Calculated properties

According to DFT (r2SCAN), SnHfSc2B (space group P4/mmm) has a formation energy of -0.6 eV/atom.
According to r2SCAN+U, V2LaOF5 (space group P4/mmm) has a largest altermagnetic splitting of 0.80 eV, a mean altermagnetic splitting of 0.299 eV and a lead of the best altermagnetic order over the best other of 0.0 meV per magnetic atom.
According to AMSET in r2SCAN with spin-orbit coupling, tetragonal TlInTe2 (space group I4/mcm) (temperature: 300, carriers: electrons, doping: 19) has a Seebeck coefficient with 10¹⁹ electrons per cm³ at 300 K by AMSET of -220 μV/K.
According to HSE06+D3, HfNiS2Br2 (space group R-3m) has a largest atomic moment of 1.62 μB, a magnetisation of 0.17 T and a lead of parallel spins over the best other order of 0.0 meV per magnetic atom.
At the DFT (r2SCAN) level, IrMnBa2Si2 (space group P-4m2) (remark: the magnetic order is undecided) shows a largest atomic moment of 3.05 μB, a magnetisation of 0.19 T, a size of the spin polarisation at Fermi level of 18 % and a lead of parallel spins over the best other order of 1 meV per magnetic atom.
According to vdW-DF-cx, AlB2-type vanadium diboride (space group P6/mmm) has a calculated band gap of 0.0 eV. Experiment gives it a band gap of 0 eV (a metal, no gap).
At the VASP (PBE+U) level, Ga20In16N36:Sr (10 nm thick) shows a level above the valence edge of 0.7507 eV, a log10 of the SRH lifetime of -7.25 s and an internal quantum efficiency at 1000 A/cm² of 45.4 %.
According to DFT (r2SCAN), Li3Cu2Be (space group C2/m) has an energy above competing phases of 94 meV/atom and a states at Fermi level of 0.33 per eV per atom.
At the r2SCAN+rVV10 level, Mg3Rb3H2F7 (space group Pmmm) shows a formation energy of -2.9 eV/atom.
According to DFT (PBEsol), Heusler Ni2LiGe (space group Fm-3m) has a volume of 11 Å³/atom.
According to DFT (r2SCAN), GaNi6Tc (space group P4/mmm) has a net magnetic moment of 0.3 μB/atom.
At the r2SCAN+D3(BJ) level, rock-salt strontium selenide (-1.6% uniaxial strain along [110]) (remark: doubtful) shows a mean electron effective mass of 0.39 m_e.
At the r2SCAN, from the Fermi surface level, alpha-titanium monoxide (space group C2/m) shows a mean plasma frequency of 0.86 eV.
At the hybrid DFT (HSE06) level, Pt2RbS3 (space group R-3m) shows a calculated band gap of 2.1 eV.
According to DFT (r2SCAN), scandium molybdate (space group Ia-3d) (remark: without LO-TO splitting) has a highest zone-center phonon frequency of 981 cm-1.
According to DFT (PBEsol), HfTiCO (space group P4/mmm) (remark: without LO-TO splitting) has a highest zone-center phonon frequency of 582 cm-1.
According to r2SCAN+rVV10, potassium disulfide (space group P-62m) has a volume of 30 Å³/atom.
According to DFT (r2SCAN), PtIrMn (space group P4mm) has a density of 16.93 g/cm³, an energy above competing phases of 86 meV/atom, a cohesive energy of 5.77 eV/atom and a states at Fermi level of 0.49 per eV per atom.
At the DFT (r2SCAN) level, CoLi2OSe (space group Pmc2_1) shows a volume of 12 Å³/atom.
At the time-dependent r2SCAN level, pyrite-type SiN2 shows a main peak of electron energy loss by TDDFT of 28.7 eV.
At the DFT (r2SCAN) level, Cu2Ca5S4 (space group R-3m) shows a density of 3.09 g/cm³, an energy above competing phases of 51 meV/atom, a cohesive energy of 4.50 eV/atom and a states at Fermi level of 0.20 per eV per atom.
At the DFT (r2SCAN) level, SnHf2O6 (space group Cmmm) shows a density of 8.49 g/cm³, an energy above competing phases of 30 meV/atom and a cohesive energy of 6.80 eV/atom.
According to r2SCAN+U, CrYF6 (space group R-3) has a density of 4.96 g/cm³ and an energy above competing phases of 168 meV/atom.
According to r2SCAN+rVV10, KF3 (space group P4/mbm) has a calculated least direct gap of 3.03 eV.
At the r2SCAN+rVV10 level, manganese dioxide (space group R-3m) shows a formation energy of -2.0 eV/atom. Measurements on MnO2 (phase not stated) find a formation enthalpy of -520.3 kJ/mol (298 K).
According to DFT (PBE), rutile-type osmium dioxide has a lowest optical phonon at the zone centre (negative if imaginary) of 151.6 cm⁻¹.
At the DFT (LDA) level, diamond (carbon) (+2% biaxial strain in the (001) plane) shows a hole mass (harmonic mean over directions) of 0.333 m_e, an energy relative to the unstrained cell of 15.66 meV/atom and a mean in-plane stress, positive in tension of 22.48 GPa. Experimentally, unstrained C (diamond, Fd-3m) has a hole mass of 1.1 m_e (300 K).
According to DFT (r2SCAN), Ba2ZnP2 (space group Ibam) has a volume of 29 Å³/atom.
At the DFT (r2SCAN) level, Al2TaRu3 (space group P4/mmm) shows a bulk modulus of 237 GPa.
According to DFT (r2SCAN), GaIrLi2 (space group F-43m) has a volume of 13 Å³/atom. Measurements on GaIrLi2 (Fm-3m) find a volume of 13.77 Å³/atom (diffraction).
At the PET-OMAD-S (machine-learned potential) level, GaAg2Sc (space group Fm-3m) shows a lowest optical phonon at the zone centre (negative if imaginary) of 100.4 cm⁻¹.
According to r2SCAN with spin-orbit coupling, InPb2Se2I (space group P3m1) has a share of the conduction edge's spins on one axis in r2SCAN of 68 %, a spin splitting at the conduction edge in r2SCAN of 58 meV, a share of the valence edge's spins on one axis in r2SCAN of 50 %, a spin splitting at the valence edge in r2SCAN of 54 meV and a Rashba coefficient of the conduction edge in r2SCAN of 1.30 eV Å.